First-principles data

When Ca on Ga's site next to Ti on Ga's site in beta-Ga2O3 (C2/m) is calculated with HSE (remark: shallow levels aren't counted), the highest stable charge is 1 e and the lowest stable charge is 0 e.
When the Sr-F pair (Sr_Hf–F_O) in monoclinic hafnium dioxide is calculated with r²SCAN (remark: the host may rearrange around F_O–Sr_Hf(+2); a lower state of F_O–Sr_Hf(+2) may be missing; the host may rearrange around F_O–Sr_Hf(+1)), the transition level above valence band (+2/+1) is -0.58 eV.
When tetragonal Sr2MgPt4Al3 (#115) is calculated with r²SCAN, the interband ε2 (0.5 eV) is 66, the interband ε2 (0.75 eV) is 58, the interband ε2 (1 eV) is 35, the interband ε2 (1.25 eV) is 26, the interband ε2 (1.5 eV) is 18 and the interband ε2 (2 eV) is 14.
We ran LDA+SOC on hexagonal Ti3Ir2Si3 (#189) (lattice fixed to that of Ti3Ir2Ge3) and found that its density of states within about 0.2 eV of the Fermi level is 0.757 states/eV per atom.
We ran GGA-PBEsol on orthorhombic LiNb3 (#67) and found that its formation energy is 0.05 eV per atom.
We ran r²SCAN on rhombohedral MnIr2Al4 (#166) and found that its magnetic moment is 0.48 μB per atom.
When rhombohedral ZrHTeI (#160) is calculated with r²SCAN+rVV10, the nearest neighbours (Zr–H) is 2.18 Å, the nearest neighbours (Zr–Te) is 2.91 Å and the nearest neighbours (H–I) is 2.98 Å.
When SrNb4O6 (P4/mmm) is calculated with r²SCAN, the mean interband ε2 from 800 to 2500 nm is 16.
We ran r²SCAN+rVV10 on the R-3m SnSb2Te4(0001)/Fm-3m Li2Se(111) interface and found that its work of separation is 0.31 J/m², its shortest distance across is 3.48 Å and its interface dipole is 0.36 eV.
When monoclinic CuAg2Au8 (#12) is calculated with r²SCAN, the volume is 17.0 Å³ per atom.
We ran r²SCAN on Mg5CuAg2 (Pbam) and found that its formation energy is -0.11 eV per atom.
We ran r²SCAN+U on monoclinic KCe2Br6 (#12) and found that its electron effective mass is 11.00 electron masses.
We ran r²SCAN with HSE06 band edges on Ti replacing Nb (Ti_Nb) in cubic barium aluminum niobate (#225) and found that its emission width at 300 K (electron capture at charge 0) is 0.60 eV.
We ran r²SCAN on rhombohedral RbPt2S3 (#166) and found that its mean Bader charge (Rb) is 0.84 e, its mean Bader charge (Pt) is 0.27 e and its mean Bader charge (S) is -0.46 e.
When monoclinic Pt3PdCoNiSi3Ge3 (#6) (SL with (m, n) = (1, 1)) is calculated with r²SCAN, the calculated band gap is 0.00 eV.
When CsAgHgTe2 (C2/m) is calculated with r²SCAN+rVV10, the electrons per atom (filled shells, Cs 5p) is 6.0, the band centre from the valence band top (filled shells, Cs 5p) is -9.15 eV, the electrons per atom (filled shells, Ag 4d) is 9.9, the band centre from the valence band top (filled shells, Ag 4d) is -4.16 eV, the electrons per atom (filled shells, Hg 5d) is 10 and the band centre from the valence band top (filled shells, Hg 5d) is -7.30 eV.
When orthorhombic BaMgPdGa2 (#44) is calculated with r²SCAN, the elastic constant (C44) is 29.3 GPa, the elastic constant (C55) is 29.1 GPa and the elastic constant (C66) is 14.0 GPa.
We ran Meep, on r²SCAN with the gap of HSE06 on trigonal gadolinium oxyselenide (#164) and found that its wire-grid extinction ratio at 365 nm is 0.3 dB and its wire-grid transmittance at 365 nm is 96 %.
We ran r²SCAN on SrB2O4 (Pbcn) and found that its hole mass (along b) is 1.6 m_e, its hole mass (along a) is 6.3 m_e and its hole mass (along c) is 11 m_e.
When triclinic C4H8N2O2Se (#2) (at p = 1.5 GPa) is calculated with r²SCAN+D3(BJ)-ATM, the calculated band gap is 2.44 eV.
When rhombohedral CsDyS2 (#166) is calculated with r²SCAN+rVV10, the shear modulus is 29.4 GPa, the Young's modulus is 73.3 GPa, the Poisson ratio is 0.25, the density is 5.23 g/cm³, the hydrostatic bulk modulus is 48.3 GPa and the universal anisotropy index is 0.64.
We ran r²SCAN+rVV10 on monoclinic Bi2GeSe5 (#6) and found that its density is 6.41 g/cm³, its energy above competing phases is 50 meV/atom and its cohesive energy is 3.17 eV/atom.
When hexagonal Rh2(SeO3)3 (#176) is calculated with r²SCAN, the rms displacement at 298 K (Rh, c) is 0.066 Å, the rms displacement at 298 K (Rh, perpendicular to c) is 0.089 Å, the rms displacement at 298 K (Se, c) is 0.077 Å, the rms displacement at 298 K (Se, perpendicular to c) is 0.091 Å, the rms displacement at 298 K (O, c) is 0.096 Å and the rms displacement at 298 K (O, perpendicular to c) is 0.112 Å.
When triclinic CsCuIBr6 (#1) is calculated with r²SCAN+rVV10, the energy above hull is 62 meV/atom, the cohesive energy is 2.29 eV/atom, the density is 4.20 g/cm³ and the formation energy with spin-orbit coupling is -0.598 eV/atom.
When the Li_Ta + Ta_Li antisite pair in triclinic lithium tantalate (#2) (charge: 0) is calculated with r²SCAN, the energy to exchange two nearby atoms is 2.25 eV.
We ran r²SCAN on orthorhombic BaSr2Al2Sn2 (#71) and found that its field gradient Vzz (Ba) is -4.55 ×10²¹ V/m², its field gradient's asymmetry (Ba) is 0.69, its quadrupole coupling size (Ba) is 26.0 MHz, its highest NQR line (Ba) is 14.0 MHz, its field gradient Vzz (Sr) is 0.16 ×10²¹ V/m² and its field gradient's asymmetry (Sr) is 0.80.
We ran r²SCAN on stillwellite-type NdSiBO5 (#144) (remark: 4f levels left out) and found that its calculated band gap is 6.06 eV.
We ran r²SCAN+U on orthorhombic NiFeGaO4 (#74) (for T = 300 K) and found that its lattice thermal conductivity (a) is 28 W/(m K), its lattice thermal conductivity (b) is 28 W/(m K) and its lattice thermal conductivity (c) is 28 W/(m K).
When monoclinic Tl2Ge2Se5 (#15) is calculated with r²SCAN+rVV10, the formation energy is -0.40 eV per atom.
We ran LAK on hexagonal erbium metal (#194) and found that its elastic constant C33 is 104 GPa, its elastic constant C44 is 31.6 GPa and its elastic constant C66 is 29.1 GPa. In experiments on it, the C33 is 85.54 GPa (hexagonal, single crystal, 298 K) and the C44 is 27.4 GPa (295 K, measured values compiled by Hearmon).
When wurtsalt ZnZrN2 is calculated with r²SCAN, the highest phonon frequency is 735 cm-1, the highest longitudinal phonon frequency at gamma is 735 cm-1, the mean phonon frequency is 340 cm-1, the Debye temperature of the mean phonon frequency is 651 K, the widest phonon gap is 60 cm-1 and the zero point energy is 63.1 meV/atom.
We ran r²SCAN on KNi5Cu3 (P63/mmc) and found that its volume is 15.0 Å³ per atom.